crystal	space group	system	measured	functional	remark	result
CaPdSi2Ge	I4mm	-	-	RPA@r²SCAN	-	formation energy from the elements -0.4 eV per atom
orthorhombic gallium oxide	Pbcn, #60	tin dopant on a gallium site, in the growth limit that most favours this defect	-	r²SCAN with HSE06 band edges	-	energy of formation for net charge +1 with the electron chemical potential at the VBM -2.12 eV; energy of formation for net charge 0 with the electron chemical potential at the VBM 2.17 eV
glassy Se0.5As0.3Ge0.2	-	electrons trapped by the film itself, site-averaged	-	HSE	this method missed its lab check; a learned potential made the glass; often inside a band	vertical CTL (-1 → -2) vs. VBM 1.64 eV; vertical CTL (-1 → -2) depth from the CBM 0.07 eV
orthorhombic BaGa2Si4	Cmcm, #63	spin-restricted	-	r²SCAN	-	average volume per atom 21 Å³ per atom
tetragonal Fe4RuAl5	P4/mmm, #123	-	-	r²SCAN	-	electric field gradient (EFG) Vzz at ruthenium nuclei 4.70 ×10²¹ V/m²; EFG asymmetry parameter η at the Ru site 0.76; magnitude of the Ru quadrupole coupling constant 52.3 MHz; maximum ruthenium nuclear quadrupole resonance (NQR) frequency 14.4 MHz
monoclinic BaRhNbO6	C2, #5	-	-	r²SCAN	-	largest spin magnetic moment in an atom-centered sphere 0.86 Bohr magnetons
monoclinic La2Co2SnGeC	Cm, #8	-	-	r²SCAN	-	Bader volume averaged over La sites 22.2 Å3; Bader volume averaged over Co sites 15.2 Å3; Bader volume averaged over Sn sites 26.4 Å3; Bader volume averaged over Ge sites 22.9 Å3; Bader volume averaged over C sites 12.8 Å3
monoclinic Rb3LaDy2Te6	C2/m, #12	-	-	r²SCAN+rVV10 shifted to the HSE06 gap	4f levels left out	calculated E_onset − Eg 0.74 eV; energy at which direct absorption first reaches 10 per micrometre 2.93 eV; 589 nm absorption coefficient due to k-conserving transitions 0.00 per μm; η_max of an ideal 0.5 μm thick solar cell (direct transitions only) 5.2 %
monoclinic Pb4Cd2Se5S	C2/m, #12	-	-	HSE	-	calculated energy band gap 0.9 eV
Mg2RuB6	Pbam	-	-	r²SCAN	-	unscreened free-carrier plasma energy ħω_p 2.51 eV; minimum unscreened plasma energy over polarizations 1.75 eV; position of the lowest plasmon resonance 20.93 eV; opaque-surface solar absorptance α_sol 59 %; fraction of daylight transmitted by a 10-nm-thick film 37 %; spectral width of the hyperbolic regime 0.00 eV
rhombohedral Li2PbSnTe3	R-3m, #166	carriers: holes, per-atom: 0.05	-	r²SCAN	-	SC transition temperature (r2SCAN, hole-doped, 0.05 h⁺/atom) 12.6 K; Tc (anisotropic, r2SCAN, 0.05 holes/atom) 12.6 K; EPC constant λ at a p-type doping level of 0.05 holes/atom (r2SCAN) 1.87; r2SCAN logarithmically averaged phonon energy ħω_log at a doping of 0.05 holes per atom 6.8 meV
tetragonal CuAl3As2Se2	P-4m2, #115	-	-	r²SCAN	-	static dielectric constant for point-charge screening 9.6
tetragonal Zn3BeS4	I-42m, #121	sulfur self-interstitial	-	HSE	-	(2+/+) defect level above the top of the valence band 0.20 eV; (2+/+) defect level below the bottom of the conduction band 3.80 eV; (+/0) defect level above the top of the valence band 0.61 eV; (+/0) defect level below the bottom of the conduction band 3.39 eV; (0/2-) defect level above the top of the valence band 3.46 eV; (0/2-) defect level below the bottom of the conduction band 0.54 eV
tetragonal MgCdGe2P4	I-4, #82	-	-	a photodiode's simulation (drift-diffusion, with HSE06's gap and AMSET on r²SCAN's bands)	-	photodiode f_3dB 18.59 GHz; bandwidth × quantum efficiency 18.59 GHz; J_sat 1888.5 A/cm²; QE (λ = 213 nm) 100 %
double perovskite Ca2CrTaO6(010) surface	-	terminated by 2 O, with Ca beneath, from the bulk band edges	-	HSE	-	VBM depth below vacuum 6.8 eV
face-centered cubic iridium	-	-0.75% strain applied along the [111] axis	Ir (Fm-3m): product of resistivity and mean free path 3.8 10⁻¹⁶ Ω m² (film, 295 K, by Fuchs' model, Fuchs-Sondheimer fit of resistivity against thickness)	DFT-LDA	-	near-Fermi-level density of states (DOS, window half-width ≈ 0.2 eV) 0.904 states/eV per atom; avg. Fermi velocity vF 7.988 10⁵ m/s; Drude plasma energy ħω_p averaged over directions 10.82 eV; Drude plasma frequency for light polarized in the basal plane 10.83 eV; c-axis Drude plasma frequency 10.78 eV; ρ × λ (directional average) 3.674 10⁻¹⁶ Ω m²
rhombohedral ordered In1.5Al0.5Te3	R3, #146	-	-	DFT-LDA	-	frequency of the lowest Γ-point optical mode (negative values denote imaginary frequencies) 36.00 cm^-1
monoclinic BiCuF5	C2/c, #15	-	-	r²SCAN and HSE06	has imaginary modes	high-frequency dielectric constant 2.62; index of refraction (n) 1.62; optical birefringence 0.104; R (below Eg) 0.056; electronic polarizability αe 9.05 Å³ per formula unit; frequency of the highest polar LO mode 628 cm^-1
Sr4Hf3SnO12	P-1	Al on Hf's site, site 1a at 0 0 0	-	r²SCAN with HSE06 band edges	further charges may be stable	ZPL energy for electron capture by the 0 charge state 4.81 eV; lattice relaxation energy for electron capture by the 0 charge state 1.16 eV; mean phonon energy Eph for capture of an electron by the 0 charge state 54 meV; lower-bound estimate of the Huang–Rhys parameter S for electron trapping in charge state 0 21.4; configuration-coordinate crossing-point barrier for electron capture by the 0 charge state 2.87 eV; emission peak energy for radiative electron capture in charge state 0 3.65 eV
CrZr31O15N33	P1	-	-	r²SCAN	-	formation energy from the elements -2.3 eV per atom
monoclinic La6AsS5	C2/m, #12	-	-	r²SCAN	-	near-Fermi-level density of states (DOS, window half-width ≈ 0.4 eV) 0.485 states/eV per atom
hexagonal RaZrS3	P63/mmc, #194	-	-	r²SCAN with spin-orbit coupling	-	signed inversion gap at the r2SCAN level (positive if normal, negative if inverted) 0.29 eV
monoclinic Gd2MoO5	Cm, #8	-	-	r²SCAN	-	average volume per atom 14 Å³ per atom
monoclinic KYCl4	P2/c, #13	-	-	r²SCAN+rVV10	-	hole effective mass at 6° from [101] 2.7 m₀; b-axis hole mass mh,b 3.0 m₀; hole effective mass at 6° from [10−1] 6.7 m₀